Calculations on LiMg2Ni3 in P63/mmc with r²SCAN yield a volume per atom of 13.2 Å³/atom. With r²SCAN, we obtain for Ni<sub>5</sub>Pt<sub>7</sub> intermetallic in No. 25 a volume per atom of 13.7 Å³/atom. Calculations on Rb<sub>2</sub>Au<sub>2</sub>NpTe<sub>4</sub> (rubidium gold neptunium telluride) in No. 12 with r²SCAN+rVV10 yield a volume per atom of 33.8 Å³/atom. Calculations on CsKGeCl6 in F-43m with MACE-MPA-0 (machine-learned potential) yield a volume per atom of 30.9 Å³/atom. With PBE, we obtain for tetragonal dimanganese antimonide a volume per atom of 16.5 Å³/atom. In experiments on it, the volume is 18.17 Å³/atom (diffraction). With r²SCAN, we obtain for RbAl2Ge2 in P-3m1 a volume per atom of 26.0 Å³/atom. With r²SCAN+U, we obtain for SrAc<sub>3</sub>Fe<sub>4</sub>O<sub>12</sub> (strontium actinium iron oxide) in No. 38 a volume per atom of 12.4 Å³/atom. Calculations on ZrSi2N4 in R3m with r²SCAN yield a volume per atom of 10.5 Å³/atom.